DFT results

NaCoC4O4 (space group P-43m)
functional: DFT-r2SCAN
cell volume per atom: 21 Å3/atom
measured: NaCoC4O4 (Pbcm): volume = 17.49 Å³/atom (diffraction)

CoMnO3 (space group R-3)
functional: r2SCAN+U fit to orders
spin-wave bandwidth (total-energy mapping method): 57 meV
Curie–Weiss temperature ΘCW from exchange parameters fitted to magnetic orderings: -159 K

CuAl (space group P63/mmc)
functional: PW91
DOS near EF (about ±0.2 eV): 0.325 states/eV per atom
mean carrier speed at the Fermi energy: 7.493 10⁵ m/s

ilmenite-type magnesium metagermanate (space group R-3), at 4 GPa
functional: PET-OMAD-S (machine-learned potential)
remark: without LO-TO splitting
highest Γ-point phonon frequency: 704 1/cm
measured: MgGeO3 (R-3) at ambient pressure: highest zone-centre phonon = 719 cm⁻¹ (powder, 293 K, Raman spectroscopy)

lead fluoroberyllate (space group Pnma)
functional: DFT-r2SCAN
total magnetic moment per atom: 0.0 μB/atom

PbSnW2O8 (space group C2)
functional: r2SCAN+rVV10
total magnetic moment per atom: 0.0 μB/atom

rhenium oxytrichloride (space group P42/mnm)
functional: r2SCAN+rVV10
cell volume per atom: 21 Å3/atom

lutetium oxybromide (space group P4/nmm)
functional: DFT-r2SCAN
crystal density: 7.33 g/cm^3
E_hull (compound itself excluded from the hull): 20 meV atom⁻¹
cohesion energy: 5.94 eV/atom